Computed values

PBE run on Pu (No. 139) finished: formation energy from the elements = 0.11 eV/atom
r2SCAN+rVV10, for the best-conducting or the mean polarisation run on PtCdSn (No. 216) (remark: above a zero of ε1 at 2.60 eV that is too damped to count) finished: lowest plasmon energy for the most conductive or the average polarisation = 12.92 eV
r2SCAN run on CuSnTaS5 (No. 11) finished: D_calc = 4.91 g cm⁻³, ΔE vs. competing phases = 35 meV/atom, E_coh per atom = 4.46 eV/atom
HSE06 run on MgIr2Se4 (No. 227) finished: theoretical minimum direct band gap = 1.91 eV
r2SCAN run on MgNiP (No. 194) finished: formation energy from the elements = -0.60 eV/atom
PBE run on ScAlAc2O6 (No. 225) finished: volume = 12.8 Å^3/atom
r2SCAN run on ThNi2Si2 (I4/mmm) finished: D_calc = 8.54 g cm⁻³, ΔE vs. competing phases = 14 meV/atom, E_coh per atom = 5.77 eV/atom, density of states at the Fermi level = 0.51 per eV per atom; vs measured: density = 8.49 g/cm³ (ThCr2Si2 type, X-ray density, X-ray diffraction)
r2SCAN run on NiAuSn2 (No. 164) (remark: doubtful: it includes the strain energy of another functional's geometry) finished: formation energy from the elements = -0.20 eV/atom
r2SCAN+rVV10 run on Mn7O8 (No. 225) finished: volume = 11.0 Å^3/atom
r2SCAN run on HfNbS4 (P2/m) finished: theoretical electronic band gap = 0.00 eV
PBE run on NaBF4 (No. 9) finished: theoretical electronic band gap = 7.18 eV
r2SCAN+rVV10 run on RbAlC (No. 12) finished: net magnetization = 0.00 Bohr magnetons per atom
r2SCAN run on Ag2RhSnSe4 (P2/m) finished: D_calc = 7.44 g cm⁻³, E_coh per atom = 3.37 eV/atom, density of states at the Fermi level = 0.31 per eV per atom
LDA run on antifluorite Na2Te finished: volume = 30.2 Å^3/atom; vs measured: volume = 32.42 Å³/atom (diffraction)
r2SCAN+rVV10 run on LiSrPo3 (Cmcm) finished: smallest principal plasma frequency = 0.09 eV, ωp (maximum over directions) = 7.18 eV, rms electron velocity at the Fermi level = 17.38 10⁵ m/s, resistivity × mean free path (ρλ) = 24.9 10⁻¹⁶ Ω m², resistivity–mean free path product along the most favorable axis = 16.6 10⁻¹⁶ Ω m², signed spin polarisation of the current (majority +, minority −) = 0.0 %
r2SCAN run on TlSe-type TlInSe2 finished: a-axis lattice constant = 8.177 Å, c lattice constant = 6.905 Å, D_calc = 6.865 g cm⁻³, nearest-neighbor distance averaged over all atoms = 2.831 Å; vs measured: a = 8.084, c = 6.844 Å (TlSe type, 298 K, X-ray powder diffraction), density = 7.18 g/cm³ (tetragonal, single crystal, 293 K)
HSE06 run on orthorhombic KCdF3 finished: theoretical electronic band gap = 5.42 eV
PBEsol run on NbW2Mo2C5 (No. 156), V_{C}^{0} (next to 6 Mo), 40-atom simulation cell, with respect to the elemental phases finished: defect formation energy = 2.16 eV
r2SCAN run on Th2COCl2 (No. 115) finished: volume = 19.9 Å^3/atom
r2SCAN+rVV10 run on KVCl3 (Pnma) finished: net magnetization = 0.00 Bohr magnetons per atom
r2SCAN run on Li3Sb(BO3)2 (No. 14) finished: formation energy from the elements = -2.16 eV/atom
r2SCAN run on NbWAlC (No. 186) finished: theoretical electronic band gap = 0.00 eV
PBE run on La3Ir4Zn4 (No. 217) finished: volume = 21.2 Å^3/atom
PBE run on fluorite-type NiSi2, under 8 GPa (remark: without LO-TO splitting) finished: highest optical phonon frequency at Γ = 348 cm-1